{"formula": "C8H9N3O2 (P-1, Z = 2, 120 K, diffraction)", "source": "measured", "unit-cell volume": "400.9 Å³, or 9.11 Å³ per atom"}
{"formula": "ThNI (PbFCl type, P4/nmm, 6 atoms per cell)", "source": "measured", "unit-cell volume": "155.9 Å³, or 25.98 Å³ per atom"}
{"formula": "Ba3Er2O5Cl2 (I4/mmm, 24 atoms per cell, single crystal, 200 K, single-crystal X-ray diffraction)", "source": "measured", "unit-cell volume": "473.9 Å³, or 19.75 Å³ per atom"}
{"formula": "AlAgO2 (P63/mmc, 8 atoms per cell, diffraction)", "source": "measured", "unit-cell volume": "88.75 Å³, or 11.09 Å³ per atom"}
{"formula": "C3H2O2N6 (P212121, 52 atoms per cell, 100 K, diffraction)", "source": "measured", "unit-cell volume": "585.9 Å³, or 11.27 Å³ per atom"}
{"formula": "EuCd2As2 (trigonal, CaAl2Si2-type, P-3m1, 5 atoms per cell, single crystal, 300 K, single-crystal X-ray diffraction)", "source": "measured", "unit-cell volume": "125.1 Å³, or 25.03 Å³ per atom"}
{"formula": "Mn3Rh (γ', ordered Cu3Au type, Pm-3m, Z = 1)", "source": "measured", "unit-cell volume": "55.39 Å³, or 13.85 Å³ per atom"}
{"formula": "YbB4 (UB4 type, P4/mbm, Z = 4)", "source": "measured", "unit-cell volume": "198.9 Å³, or 9.95 Å³ per atom"}
{"formula": "Cu9In4 (cubic, P-43m, 52 atoms per cell)", "source": "measured", "unit-cell volume": "752.8 Å³, or 14.48 Å³ per atom"}
{"formula": "Sr5In3 (I4/mcm, 32 atoms per cell, diffraction)", "source": "measured", "unit-cell volume": "1256 Å³, or 39.25 Å³ per atom"}
{"formula": "B (tetragonal, tP50, P42/nnm, 50 atoms per cell)", "source": "measured", "unit-cell volume": "389.6 Å³, or 7.79 Å³ per atom"}
{"formula": "RbLuO2 (α-NaFeO2 type, R-3m, hexagonal axes, Z = 3)", "source": "measured", "unit-cell volume": "191.7 Å³, or 15.98 Å³ per atom"}
{"formula": "ZrO2 (tetragonal, P42/nmc, Z = 2)", "source": "measured", "unit-cell volume": "67.15 Å³, or 11.19 Å³ per atom"}
{"formula": "Ag3Co(CN)6 (trigonal, P-31m, Z = 1)", "source": "measured", "unit-cell volume": "305.2 Å³, or 19.07 Å³ per atom"}
{"formula": "H2O (R-3, hexagonal axes, Z = 36, diffraction)", "source": "measured", "unit-cell volume": "899 Å³, or 8.32 Å³ per atom"}
{"formula": "UGeSe (UGeTe type, I4/mmm, Z = 4)", "source": "measured", "unit-cell volume": "262.3 Å³, or 21.86 Å³ per atom"}
{"formula": "Sr11Ge4N6 (P4/nbm, Z = 2, 173 K, diffraction)", "source": "measured", "unit-cell volume": "989.5 Å³, or 23.56 Å³ per atom"}
{"formula": "Ca3GeCl2O4 (Pnma, Z = 4, 295 K, diffraction)", "source": "measured", "unit-cell volume": "691 Å³, or 17.28 Å³ per atom"}
{"formula": "K2AgSbS4 (Pnn2, 32 atoms per cell, diffraction)", "source": "measured", "unit-cell volume": "865.2 Å³, or 27.04 Å³ per atom"}
{"formula": "TaH18C3N9O8 (Pc, 78 atoms per cell, 293 K, diffraction)", "source": "measured", "unit-cell volume": "765.2 Å³, or 9.81 Å³ per atom"}
{"formula": "LaNi12B6 (Cmc21, Z = 4, diffraction)", "source": "measured", "unit-cell volume": "788.1 Å³, or 10.37 Å³ per atom"}
{"formula": "Cd3Ce (probably Fe3Al type (D0_3), Fm-3m, Z = 4, originally reported as B32 structure)", "source": "measured", "unit-cell volume": "377.6 Å³, or 23.60 Å³ per atom"}
{"formula": "Nb3Bi (A15, Pm-3n, Z = 2, high-pressure synthesised)", "source": "measured", "unit-cell volume": "150.6 Å³, or 18.82 Å³ per atom"}
{"formula": "HoMnO3 (P63cm, 30 atoms per cell, polycrystal, X-ray diffraction)", "source": "measured", "unit-cell volume": "372.7 Å³, or 12.42 Å³ per atom"}